1. cubic thorium dioxide, at a temperature of 300 K: r2SCAN phonon frequency at which cumulative κ_lat reaches 50% of the total 95 cm^-1, phonon frequency at which cumulative κ_lat reaches 90% of the total 331 cm^-1
2. C12H14N2O4S [Pc]: r2SCAN+rVV10 sulfur electric field gradient (Vzz) 20.9 ×10²¹ V/m², (Vxx − Vyy)/Vzz at the S site 0.63, magnitude of CQ(S) 35.2 MHz, highest S NQR frequency 18.7 MHz
3. InSrRaSbO₆ [F4̄3m]: r2SCAN shifted to the HSE06 gap coefficient of direct absorption for 589 nm light 0.00 per μm, ideal solar conversion efficiency of a 0.5 micron thick PV cell without phonon-assisted absorption 3.1 %
4. Pd₄Ni [R3̄m]: r2SCAN first-neighbor distance r(Ni–Pd) 2.57 angstrom, Pd–Pd nearest-neighbor distance 2.74 angstrom
5. F-43m AlP(110) on Pm-3m BaZrO3(100): r2SCAN+rVV10 with HSE06 band edges valence band discontinuity ΔEv (positive if higher in AlP) 1.64 eV, conduction band discontinuity ΔEc (positive if higher in AlP) -0.778 eV
6. In₄Mg₂Ba₃ [C2/m]: r2SCAN interband ε2 at 0.5 eV 37, interband ε2 at 0.75 eV 33, interband ε2 at 1 eV 23, interband ε2 at 1.25 eV 21, interband ε2 at 1.5 eV 19, interband ε2 at 2 eV 14
7. KSiSe₃ [P1̄]: r2SCAN+rVV10 volume per atom 28.2 Å3/atom
8. MnLaC₂ [Amm2]: r2SCAN mean atoms-in-molecules (AIM) charge on La 1.61 e, mean atoms-in-molecules (AIM) charge on Mn 0.62 e, mean atoms-in-molecules (AIM) charge on C -1.11 e
9. Al2Se3 [Imm2], at 600 K: r2SCAN+rVV10 phonon frequency at which cumulative κ_lat reaches 50% of the total 55 cm^-1, phonon frequency at which cumulative κ_lat reaches 90% of the total 122 cm^-1
10. 4Hb-tantalum disulfide, +1.5% strain applied along the [11̄00] axis: rev-vdW-DF2 D(E) averaged from about 0.4 eV below to about 0.4 eV above EF 0.533 states/eV per atom, strain energy per atom 2.258 meV per atom, uniaxial stress (tension positive) 2.570 GPa
11. Ba4CaTe5 [R-3m]: r2SCAN formation energy -2.06 eV atom⁻¹
12. Os₂Te₃Se [P2₁]: r2SCANh total magnetic moment per atom 0.00 μ_B/atom
13. barium dititanate [C2/m], hole carriers: HSE06 + SOC maximum power factor divided by relaxation time at 300 K 5.6 ×10¹⁰ W/(m K² s), maximum power factor divided by relaxation time at 600 K 8.3 ×10¹⁰ W/(m K² s), maximum power factor divided by relaxation time at 900 K 12 ×10¹⁰ W/(m K² s)
14. Cu₃SrGe₄O₁₂ [Im3̄]: AM05 (remark: doubtful: it includes the strain energy of another functional's geometry) formation energy -1.45 eV atom⁻¹
15. Ca4Cu5Sn3 [Cm]: r2SCAN mean atoms-in-molecules (AIM) charge on Ca 1.37 e, mean atoms-in-molecules (AIM) charge on Cu -0.61 e, mean atoms-in-molecules (AIM) charge on Sn -0.81 e
16. PaRbS₃ [Pm3̄m], Pa self-interstitial (Paᵢ), growth conditions most conducive to defect formation: r2SCAN+rVV10 with HSE06 band edges (remark: further charges may be stable) energy of formation for net charge +5 with the electron chemical potential at the VBM -1.90 eV, energy of formation for net charge +4 with the electron chemical potential at the VBM -1.89 eV, energy of formation for net charge +3 with the electron chemical potential at the VBM -0.95 eV, energy of formation for net charge +2 with the electron chemical potential at the VBM 0.23 eV, energy of formation for net charge +1 with the electron chemical potential at the VBM 1.99 eV, energy of formation for net charge 0 with the electron chemical potential at the VBM 3.61 eV
17. CuAuRb₂Se₂ [C2/m], -1% strain applied along the [001] axis: r2SCAN strain energy per atom 0.449 meV per atom, uniaxial stress (tension positive) -0.426 GPa
18. lanthanum ferrite [Imma]: PBEsol bulk modulus K 173 GPa; vs measured: LaFeO3 (Pnma): bulk modulus = 172 GPa (high-pressure diffraction)
19. titanium orthosilicate [F4̄3m], neutral H in an interstitial position (Hᵢ), supercell of 24 atoms: LDA+U total spin moment ms of the cell 1 μB, largest atomic spin magnetic moment 0.925 μB
20. CaCuO2 [P4/mmm]: r2SCAN+U with the gap of HSE06, with independent particles extinction coefficient κ of the film at a wavelength of 365 nm 0.70, Re(ñ) of the film at 365 nm 3.24
21. C15H17BrN2O4 [P21]: r2SCAN+rVV10 volume per atom 9.7 Å3/atom
22. TiNdLiO₄ [P4/nmm]: r2SCAN shifted to the HSE06 gap n(0) 2.05, optical permittivity ε_opt 4.20, index of refraction n for 589 nm light 2.10, long-wavelength refractive-index anisotropy 0.032, Δn(589 nm) 0.026, Vd 31
23. melt-quenched amorphous aluminum magnesium yttrium oxynitride (Al₀.₅₁Mg₀.₂₉Y₀.₂O₀.₉₃₆N₀.₂₈): r2SCAN+rVV10 (remark: a learned potential made the glass; this method failed its lab check; its conductivities tend to be low) vibrational thermal conductivity at 600 K in the Allen–Feldman model 1.34 W/(m·K)
24. SrLi₂GeS₄ [I4̄2m]: HSE06 optical permittivity ε_opt 4.44, real part of the refractive index 2.11, optical birefringence 0.009, sub-bandgap reflectance 0.127, electronic polarizability αe 21.5 Å³ per formula unit